Q: What does PET-OMat-S (machine-learned potential) give for Ba2ZnCuP2 (P-6m2)?
A: The lowest optical phonon at the zone centre (negative if imaginary) is 55.00 cm⁻¹.

Q: What does r2SCAN meta-GGA give for CdHfN2 (R-3m) (-0.8% (0001) biaxial strain)?
A: The lowest optical phonon at the zone centre (negative if imaginary) is 67.39 cm⁻¹, the mean electronic relative permittivity is 8.434 and the long-wavelength refractive index (mean over directions) is 2.904.

Q: What does r2SCAN meta-GGA give for LiInS2 (R-3m)?
A: The volume is 18.8 Å³/atom.
When LiInS2 (Pna21) is measured, the volume is 22.43 Å³/atom (diffraction).

Task: estimate the r2SCAN with HSE06 band edges result for a fluorine-on-oxygen substitution in Sr3WO6 (R-3) (18f (0.03, 0.18, 0.41)) (remark: further charges may be stable).
Answer: zero phonon line (hole capture at charge 0) 3.59 eV, relaxation energy (hole capture at charge 0) 1.07 eV, mean phonon energy (hole capture at charge 0) 75 meV, lower bound on the Huang Rhys factor (hole capture at charge 0) 14.4, classical barrier to nonradiative capture (hole capture at charge 0) 1.48 eV and emission peak if radiative (hole capture at charge 0) 2.52 eV

Q: What does DFT-LDA give for TaRh2Al (P4/mmm)?
A: The volume is 14.0 Å³/atom.

Q: What does r2SCAN meta-GGA give for Ag5Au4Ga (P-1)?
A: The plasma frequency is 6.81 eV, the rms Fermi velocity is 10.6 ×10⁵ m/s, the resistivity times mean free path is 11.7 ×10⁻¹⁶ Ω m², the lowest plasma frequency is 6.32 eV, the highest plasma frequency is 7.10 eV and the resistivity times mean free path along best axis is 10.8 ×10⁻¹⁶ Ω m².

Task: estimate the PBEsol+DMFT result for RbMo3Se3 (P6_3/m).
Answer: largest lasting moment of a d shell in the paramagnet 0.052 μB, largest instantaneous moment of a d shell 1.709 μB and mass enhancement of the quasiparticles 1.087

Q: What does HSE06 hybrid DFT give for ReRh2Al3 (P4/mmm)?
A: The calculated band gap is 0.00 eV.

Q: What does r2SCAN meta-GGA give for Sc6SeO12 (R-3)?
A: The electron density of states mass is 2.1 m_e, the effective density of conduction states at 300 K is 7.5e+19 per cm³, the distance to the next conduction band is 1.58 eV, the hole mass is 5.3 m_e, the hole density of states mass is 17 m_e and the effective density of valence states at 300 K is 1.8e+21 per cm³.

Q: What does r2SCAN+D3(BJ) give for Sc3VO4Br4 (Fmm2)?
A: The lowest optical phonon at the zone centre (negative if imaginary) is 49.35 cm⁻¹.

Task: estimate the HSE06 hybrid DFT result for Bi7Ru3O18 (Cm).
Answer: calculated band gap 1.26 eV

Q: What does r2SCAN meta-GGA give for YCuGa4 (Cmcm)?
A: The colour CIELAB (L*) is 85, the colour CIELAB (a*) is 0.00, the colour CIELAB (b*) is 0.00 and the colour CIELAB (C*) is 0.00.